Computed values

1. ceria (CeO$_{2}$) (Fm$\bar{3}$m), +0.75% isotropic strain within the (001) plane: HSE06 theoretical electronic band gap 3.44 eV; vs lab value: unstrained CeO2 (Fm-3m): band gap 3.2 eV (bulk)
2. La$_{2}$ZnTiO$_{6}$ (R$\bar{3}$): HSE06 theoretical electronic band gap 4.93 eV; vs lab value: La2ZnTiO6 (P21/c): band gap 3.9 eV (powder, diffuse reflectance)
3. Li4TiS4 (I222): HSE06 theoretical electronic band gap 3.53 eV
4. Hf$_{3}$TiN$_{4}$ (Pm$\bar{3}$m): PBE theoretical electronic band gap 0.00 eV
5. NaSi$_{2}$N$_{3}$ (Cmc2$_{1}$): HSE06 theoretical electronic band gap 5.77 eV
6. KRhSnBr$_{6}$ (R3): HSE06 theoretical electronic band gap 2.47 eV
7. InBiOTe (P4/nmm): optB88-vdW theoretical electronic band gap 0.00 eV
8. CsCl-type MgAg: optB86b-vdW theoretical electronic band gap 0.00 eV; vs lab value: band gap 0 eV (metallic, no gap)
9. AcNbO3 (Pm-3m): r2SCAN theoretical electronic band gap 0.00 eV
10. LiCrTcO4 (Cmc21): r2SCAN+U theoretical electronic band gap 1.76 eV
11. ZnO (F-43m), -1.2% uniaxial strain along [110]: HSE06@PBE theoretical electronic band gap 2.44 eV; vs lab value: unstrained ZnO (zinc blende, F-43m): band gap 3.27 eV
12. TlAg(NO$_{2}$)$_{2}$ (C2/m): G0W0 with spin-orbit coupling theoretical electronic band gap 3.03 eV
13. MgTeO3 (P-31m): PBE theoretical electronic band gap 3.79 eV
14. L12 TaCo3 (Pm-3m): optB86b-vdW theoretical electronic band gap 0.00 eV
15. KMg$_{4}$BiAs$_{2}$ (P4mm): r2SCAN theoretical electronic band gap 0.92 eV
16. SrPb(CO$_{3}$)$_{2}$ (Pm): DD-r2SCANH with spin-orbit coupling theoretical electronic band gap 6.63 eV
17. (11$\bar{2}$0) Al$_{2}$PAs surface (R3m), thickness t = 7.9 Å: PBE theoretical electronic band gap 1.22 eV
18. Ba3SrI8 (I4/mmm): HSE06 theoretical electronic band gap 4.16 eV
19. hexagonal MnSb: LAK theoretical electronic band gap 0.00 eV
20. TaGeAs (P4/nmm): r2SCAN theoretical electronic band gap 0.00 eV
21. calcite-type InBO$_{3}$ (R$\bar{3}$c): LDA theoretical electronic band gap 3.15 eV; vs lab value: band gap 5.3 eV (calcite type, powder)
22. monazite-type LaAsO$_{4}$: HSE06 theoretical electronic band gap 6.35 eV
23. CdHgSe2 (P3m1): PBE+D3(BJ) theoretical electronic band gap 0.00 eV
24. Mg$_{6}$SbPN$_{2}$ (P4/mmm): HSE06 theoretical electronic band gap 1.90 eV
25. Li$_{8}$Se$_{3}$S (Pm$\bar{3}$m): revPBE theoretical electronic band gap 3.80 eV
26. MoReAl$_{2}$Ge$_{2}$ (P4mm): r2SCAN theoretical electronic band gap 0.00 eV
27. (H$_{3}$O)KBeF$_{4}$ (P3): HSE06 theoretical electronic band gap 8.50 eV
28. ZnTe, +1.5% isotropic strain within the (001) plane: r2SCAN theoretical electronic band gap 1.70 eV; vs lab value: unstrained ZnTe (F-43m): band gap 2.26 eV
29. AgTlI$_{2}$ (I4/mcm): LAK theoretical electronic band gap 2.04 eV
30. Li$_{2}$Th$_{3}$As$_{2}$O$_{4}$ (I4/mmm): HSE06 theoretical electronic band gap 1.48 eV
31. CaPb$_{2}$Po$_{3}$ (P$\bar{3}$m1): r2SCAN+rVV10 theoretical electronic band gap 0.89 eV
32. NaN3 (R-3m), at 2.5 GPa: mBJ theoretical electronic band gap 5.20 eV